Simulation summary

1. SrBiO3 (strontium bismuth oxide) (space group R3, #146): r2SCAN meta-GGA (remark: without LO-TO splitting) maximum zone-center phonon frequency (no LO-TO splitting) 533 1/cm
2. Cs2Fe2TiO5 (cesium iron titanium oxide) (space group P-421m, #113): r²SCAN+U crystallographic density Dx 3.97 g/cm³, decomposition energy ΔEd (compound minus competing phases) 63 meV atom⁻¹
3. InSe with 20% GaSe, doped with 10^16.7 cm⁻³ Cd, grown at 325 °C with anion share 1: VASP (PBEsol with hybrid band edges) log₁₀ of the free-hole density nh in cm⁻³ 16.01, log10 of the number of compensating elementary charges per cm³ 16.46, base-10 logarithm of the equilibrium solubility in cm⁻³ 15.25, dopant chemical potential relative to saturation 0.320 eV
4. half-Heusler BiPdYb: r²SCAN+rVV10 crystallographic density Dx 10.98 g/cm³, decomposition energy ΔEd (compound minus competing phases) -84 meV atom⁻¹, E_coh 3.96 eV atom⁻¹, density of states at the Fermi level 2.14 per eV per atom
5. HfNbReRu intermetallic (space group F-43m, #216): r2SCAN meta-GGA crystallographic density Dx 14.03 g/cm³, decomposition energy ΔEd (compound minus competing phases) 100 meV atom⁻¹, E_coh 7.17 eV atom⁻¹, density of states at the Fermi level 0.22 per eV per atom
6. TiS2 (titanium sulfide) (space group P-3m1, #164), sheet, 5L: DFT-LDA energy of cleavage 0.43 J/m²
7. H12CuSnN2O6 (space group P-1, #2), under biaxial strain of -1.5% in the (100) plane: PET-OMat-S+D3(BJ) (machine-learned potential) strain energy per atom 1.112 meV atom⁻¹, ⟨σ∥⟩ (tension positive) -1.553 GPa
8. LiYCu4Te4 (lithium yttrium copper telluride) (space group P2/m, #10): HSE06 hybrid DFT calculated lowest direct bandgap 1.21 eV
9. W2FeNiSi2 (tungsten iron nickel silicide) (space group Cmcm, #63), NM calculation: r2SCAN meta-GGA shear modulus 174 GPa, E-modulus 436 GPa
10. ScOBr (space group Pmmn, #59): the Bethe-Salpeter equation (on r²SCAN's bands) BSE binding energy of the lowest singlet exciton 0.730 eV, energy offset ΔE of the lowest optically bright exciton from the lowest singlet state 4 meV, energy difference ΔE between the first non-dark singlet state and the lowest singlet state 4 meV, total oscillator strength of the lowest bright exciton 2.45 per nm³, first bright exciton's oscillator strength in its most strongly absorbed polarisation 7.3 per nm³, energy of the lowest singlet exciton relative to the lowest triplet 95.1 meV
11. Si2GeSn (space group Pmm2): PET-OMAD-S (machine-learned potential) average volume per atom 23.9 Å³ per atom
12. LiNi2O4 (space group Imma): r²SCAN+U crystallographic density Dx 4.86 g/cm³, density of states at the Fermi level 0.301 per eV per atom
13. ClO2F (space group Cm): HSE06+D3 net spin moment 0.00 μB/atom
14. Cu3InS3 (copper indium sulfide) (space group R-3, #148): r2SCAN meta-GGA net spin moment 0.00 μB/atom
15. AlCaSiH (space group P3m1, #156), (0001) in-plane biaxial strain of -3%, no out-of-plane cell relaxation: GLLB-SC harmonic average of the effective mass of holes over crystal directions 0.368 m_0
16. CsRbSnBr6 (cesium rubidium tin bromide) (space group F-43m, #216): optB88-vdW E_form -1.70 eV atom⁻¹
17. ScMo3C3 (scandium molybdenum carbide) (space group Pm-3m, #221): r2SCAN meta-GGA average volume per atom 11.7 Å³ per atom
18. VLaO2N (space group P212121, #19): r2SCAN meta-GGA average volume per atom 11.9 Å³ per atom
19. HgBaAsH (space group P3m1, #156): r²SCAN, harmonic band-edge frequency ratio f_upper/f_lower of the first phononic bandgap calculated with r2SCAN (1 if no gap exists) 1.18, max. phonon freq. (r2SCAN) 1096 1/cm, frequency of the lowest-lying optic mode at the Brillouin-zone centre (r²SCAN, imaginary taken as negative) 74 1/cm, Ba phonon band center from r2SCAN 81 1/cm, one-dimensional root-mean-square displacement of barium at 298 K from r2SCAN 0.114 Å, one-dimensional root-mean-square displacement of barium at 0 K from r2SCAN 0.0418 Å
20. Cs2InAlF6 (cesium indium aluminum fluoride) (space group Fm-3m, #225): r²SCAN+rVV10 net spin moment 0.00 μB/atom
21. Tm2Ir3PtB4 (thulium iridium platinum boride) (space group C2, #5): DFT (PBE) E_form -0.69 eV atom⁻¹
22. YBiTe3 (space group R3m): rev-vdW-DF2 E_form -0.82 eV atom⁻¹
23. cubic NbBaO3: PBE0 crystallographic density Dx 6.80 g/cm³
24. LaRh6Ge4 (lanthanum rhodium germanide) (space group P-6m2, #187): r2SCAN meta-GGA average volume per atom 15.7 Å³ per atom
25. Tl5Tm2Bi3Te10 (thallium thulium bismuth telluride) (space group Cmcm, #63): r²SCAN+rVV10 incompressibility 36 GPa
26. TiAl3 intermetallic (space group Cmmm, #65): DFT (PBEsol) (remark: without LO-TO splitting) maximum zone-center phonon frequency (no LO-TO splitting) 364 1/cm
27. NbSe2 (niobium selenide) (space group P63/mmc, #194): rVV10 calculated VBM–CBM gap 0.00 eV; vs measured: band gap 0 eV (a metal, no gap)
28. TlSbSe2 (space group P-1, #2): r²SCAN+rVV10 average volume per atom 29.0 Å³ per atom; vs measured: TlSbSe2 (Cmmm): volume 28.21 Å³/atom (diffraction)
29. cubic ZnSe, under 1 GPa: HSE06@PBE calculated VBM–CBM gap 2.46 eV; vs measured: ZnSe (zincblende, F-43m) at ambient pressure: band gap 2.82 eV (direct)
30. NiMnI4 (nickel manganese iodide) (space group Imma, #74): r²SCAN+U calculated VBM–CBM gap 1.61 eV
31. TaTlBr5Cl3 (space group P-1, #2): r²SCAN, of the electrons alone, at long wavelengths optical anisotropy Δn 0.476, real part of the refractive index 2.166
32. rock salt KBr: GW (G0W0@PBE) calculated VBM–CBM gap 7.09 eV; vs measured: band gap 7.5 eV (NaCl structure, approximate value)